Simulation summary

Calculations on amorphous 56.5HfO2·17.6Al2O3·25.9ZrO2 with r2SCAN+rVV10 (remark: a learned potential made the glass) yield a density of 7.093 g/cm³, a Young's modulus of 145.290 GPa, a mean coordination of the cations of 5.962, a mean bond length of 2.049 Å and a formation energy of -3.566 eV/atom. With r2SCAN+rVV10, we obtain for MgAl8O12(NO3)2 (P-3) a density of 3.31 g/cm³, an energy above competing phases of 147 meV/atom and a cohesive energy of 5.68 eV/atom. With DFT-LDA, we obtain for Sc4MgCdS8 (F-43m) an energy of formation of -1.81 eV/atom. With DFT (r2SCAN), we obtain for PrCo4B4 (P42/n) a volume of 10.5 Å³/atom. With DFT (r2SCAN), we obtain for ZrTe4 (P4/mcc) a plasma energy of 1.7 eV, a root mean square Fermi speed of 0.41 ×10⁶ m/s, a states of both spins at Fermi level of 0.21 per eV per atom, an electron phonon coupling lambda of 0.20, a transport electron phonon coupling of 0.25 and a phonon energy below which half of the transport coupling lies of 11 meV. Calculations on mobile electrons in Ga2Te2Se (Cc) with r2SCAN + SOC yield a highest power factor over relaxation time (300 K) of 23 ×10¹⁰ W/(m K² s), a highest power factor over relaxation time (600 K) of 56 ×10¹⁰ W/(m K² s) and a highest power factor over relaxation time (900 K) of 83 ×10¹⁰ W/(m K² s). With DFT (r2SCAN), we obtain for LaMg12 (I4/mmm) a reflectance (450 nm) of 75 %, a reflectance (550 nm) of 75 %, a reflectance (633 nm) of 80 % and a reflectance (650 nm) of 79 %. With revTPSS, we obtain for face-centered cubic Pt a spin moment of Pt of 0.00 μB. With r2SCAN+rVV10, we obtain for RbBaHgBi (F-43m) an energy above hull of 9 meV/atom, a cohesive energy of 2.31 eV/atom, a density of 6.93 g/cm³ and a formation energy with spin-orbit coupling of -0.724 eV/atom. With r2SCAN+U shifted to the HSE06 gap, we obtain for La2NiIrO6 (P21/c) a computed onset above band gap of 0.05 eV, an onset of direct absorption at 10 per μm of 1.59 eV, a direct absorption at 589 nm of 1.4 per μm and an efficiency of an ideal solar cell 0.5 μm thick by direct absorption of 23.2 %. With r2SCAN+rVV10, we obtain for Ga4Sb3As (P-43m) a shear modulus of 37 GPa and a Young's modulus of 92 GPa. With DFT (r2SCAN), we obtain for In2TiO5 (Cmcm) an electrons per atom (filled shells, In 5s) of 0.5, a band centre from the valence band top (filled shells, In 5s) of -4.74 eV, an electrons per atom (filled shells, In 5p) of 0.7, a band centre from the valence band top (filled shells, In 5p) of -3.03 eV, an electrons per atom (filled shells, Ti 3d) of 1.9 and a band centre from the valence band top (filled shells, Ti 3d) of -2.83 eV. Calculations on MnFeOTe (P21/m) with DFT (r2SCAN) yield an electrons per atom (filled shells, Te 5s) of 1.8, a band centre from the Fermi level (filled shells, Te 5s) of -11.70 eV, an electrons per atom (filled shells, Te 5p) of 4.7 and a band centre from the Fermi level (filled shells, Te 5p) of -3.09 eV. Calculations on YGaCO (R-3m) with DFT (r2SCAN) yield a lowest optical phonon at the zone centre (negative if imaginary) of 91.97 cm⁻¹. Calculations on the (0 0 1) surface of TaNi4P2 (P42/mnm) (5.2 Å film) with DFT (r2SCAN) yield a mean distance to the nearest neighbour of 2.259 Å, a distance between the film's outermost nuclei of 3.716 Å and a shortest distance between two atoms of 2.178 Å. With r2SCAN+D3(BJ)-ATM, we obtain for a neutral Au antisite on the As site (Au_As) in SrAu4As2 (P42/mnm) (28-atom cell) a density of states within about 0.4 eV of the Fermi level of 0.263 states/eV per atom. Calculations on La4Ga6O15 (Ima2) with r2SCAN shifted to the HSE06 gap yield a refractive index at long wavelengths of 1.90, an electronic permittivity of 3.61, a refractive index at 589 nm of 1.93, a birefringence at long wavelengths of 0.040, a birefringence at 589 nm of 0.041 and a Abbe number of 42. Calculations on K2GeSe4 (P21/c) with r2SCAN+rVV10 yield a shear modulus of 7.6 GPa, a Young's modulus of 19.9 GPa, a Poisson ratio of 0.32, a density of 3.73 g/cm³, a hydrostatic bulk modulus of 18.4 GPa and a universal anisotropy index of 2.0. As measured, K2GeSe4 (monoclinic) has a density of 3.65 g/cm³ (X-ray density). Calculations on Li2B4O7 (I41cd) with DFT (r2SCAN) yield a volume of 9.0 Å³/atom. Experimentally, it has a volume of 8.89 Å³/atom (diffraction). Calculations on the InGaP (In content 93.75%)/In0.75Al0.25As0.9375P0.0625 heterojunction grown on InP(110) with HSE06 + SOC yield an electron barrier from the first layer into the second of -0.027 eV, a hole barrier from the first layer into the second of -0.367 eV, a computed first layer's gap of 1.351 eV and a computed second layer's gap of 0.957 eV. Calculations on N on Se's site in stannite Cu2ZnGeSe4 (I-42m) with r2SCAN with HSE06 band edges (remark: further charges may be stable) yield a unpaired electrons (charge 0) of 1 and a unpaired electrons (charge -1) of 0.00. Calculations on kyanite (Al2SiO5) (P-1) (at 600 K) with DFT (r2SCAN) yield a lattice thermal conductivity of 11 W/(m K), an isotopically pure lattice thermal conductivity of 11 W/(m K), a lattice thermal conductivity in 100 nm grains of 7.8 W/(m K), a lattice thermal diffusivity of 2.7 mm²/s, an isochoric heat capacity of 3.89 MJ/(m³ K) and a heat capacity weighted anharmonic linewidth percent of frequency of 1.9. Calculations on a neutral V vacancy in ScVO3 (Pnma) (40-atom cell) with DFT (r2SCAN) yield a mean outward shift of the defect site's first shell of neighbours of 0.152 Å and a largest shift of a host atom of 0.248 Å. With DFT (r2SCAN), we obtain for YNi2Ga5 (Immm) a share of the positive part of the expansion at 300 K that modes with a negative Grüneisen parameter cancel, by r2SCAN of 0.00 % and a mean linear thermal expansion at 300 K in the full quasi-harmonic approximation by r2SCAN of 15.8 10⁻⁶/K. With DFT (r2SCAN), we obtain for Nb3AsS3 (P63/m) a resistivity times mean free path along worst axis of 97.9 ×10⁻¹⁶ Ω m². With r2SCAN+rVV10, we obtain for SeF (P1) a hole mass (at 11° from a) of 1.1 m_e, a hole mass (at 3° from b) of 1.9 m_e and a hole mass (at 5° from the normal to the ab plane) of 6.6 m_e. With DFT-LDA, we obtain for Cd3ZnS3Te (Pm) a mean electron mass of 0.10 m_e. With DFT (r2SCAN), we obtain for AcRuTlH6 (P3m1) a field gradient Vzz (Tl) of 4.85 ×10²¹ V/m² and a field gradient's asymmetry (Tl) of 0.00. Calculations on Na3La2US6 (C2/m) with DFT (r2SCAN) yield a mean Bader charge (Na) of 0.87 e, a mean Bader charge (La) of 1.90 e, a mean Bader charge (U) of 1.95 e and a mean Bader charge (S) of -1.39 e. With r2SCAN+rVV10, we obtain for a-Si0.69B0.31O1.041N0.536 (remark: a learned potential made the glass; the cells have voids) an electronic dielectric constant of 2.61 and a static dielectric constant of 4.71. Calculations on Nb6Mo5Al (Immm) with DFT (r2SCAN) yield a reflectance (450 nm) of 56 %, a reflectance (550 nm) of 60 %, a reflectance (633 nm) of 63 % and a reflectance (650 nm) of 64 %. Calculations on CuScSeS (C2/m) with DFT (r2SCAN) yield a nearest neighbours (Cu–S) of 2.30 Å, a nearest neighbours (Cu–Se) of 2.41 Å and a nearest neighbours (Sc–S) of 2.56 Å.